r2SCAN+D4 predicts that orthorhombic TiI₂F₂ [Immm] (spin-restricted) has a volume of 28.1 Å³/atom.
PET-OMAD-S (machine-learned potential) gives ordered AlAs$_{0.5}$P$_{0.5}$ [R$\bar{3}$m] a formation energy of -0.30 eV/atom.
PBE predicts that In$_3$AlGa$_2$P$_3$As$_3$ [P31m] (ordering with P31m symmetry, 33% of pairs unlike) has a formation energy of -0.28 eV/atom.
r2SCAN+rVV10 gives Sr2AlH4I3 [P21] a volume of 26.9 Å³/atom.
r²SCAN gives OsPTe [P21/c] a density of 10.25 g/cm³, an energy above competing phases of -54 meV/atom and a cohesive energy of 5.02 eV/atom.
PBE gives HfZr$_2$NbN$_4$ [I$\bar{4}$m2] a density of states within about 0.2 eV of the Fermi level of 0.385 states/eV per atom.
PBEsol gives NiAs-type PtSn [P6$_3$/mmc] (-3.6% biaxial (0001) strain at constant perpendicular cell length) a calculated band gap of 0.00 eV. In experiments on unstrained PtSn (B8_1, P63/mmc), the band gap is 0 eV (a metal, no gap).
PET-MAD-S 1.6 (machine-learned potential) predicts that rocksalt common salt [Fm$\bar{3}$m] (at a pressure of 6 GPa) has a volume of 18.9 Å³/atom. When NaCl (Fm-3m) at ambient pressure is measured, the volume is 21.99 Å³/atom (293 K, diffraction).